Simulation summary

PET-OMAD-S (machine-learned potential) gives ZnBa2TeO6 in #225 an average volume per atom of 13.7 Å³ per atom.

r2SCAN+rVV10 predicts that K2CrCl4 in Cmce has an average volume per atom of 26.6 Å³ per atom.

PET-MAD-S 1.6 (machine-learned potential) gives Ti2WTa in #225 an average volume per atom of 16.7 Å³ per atom.

GGA-PBEsol gives Tl in #194 (remark: doubtful) an average volume per atom of 28.6 Å³ per atom. When Tl (P63/mmc) is measured, the volume is 28.57 Å³/atom (297 K, diffraction).

DFT-LDA gives fcc Ca in #225 (6 GPa) an average volume per atom of 30.5 Å³ per atom. In experiments on Ca (Fm-3m) at ambient pressure, the volume is 43.63 Å³/atom (299 K, diffraction).

PET-OMat-S (machine-learned potential) gives BaLa3Sb3S in P-6m2 (at 3 GPa) an average volume per atom of 37.3 Å³ per atom.

MACE-MPA-0 (machine-learned potential) predicts that CsCl-type ZnY has an average volume per atom of 22.9 Å³ per atom. As measured, it has a volume of 22.90 Å³/atom (diffraction).

GGA-PBEsol predicts that SnAl3Ba in #107 has an average volume per atom of 24.7 Å³ per atom.

r2SCAN+U predicts that NiNa2O3 in #12 has an average volume per atom of 10.0 Å³ per atom.

DFT-LDA predicts that Nb in Im-3m (+1.5% biaxial strain in the (001) plane) has an average volume per atom of 17.5 Å³ per atom. In the lab, unstrained Nb (Im-3m) shows a volume of 18.56 Å³/atom (diffraction).

GGA-PBE predicts that MoTa3 in #225 has an average volume per atom of 17.6 Å³ per atom.

r²SCAN predicts that OsSnS in #31 has an average volume per atom of 18.2 Å³ per atom.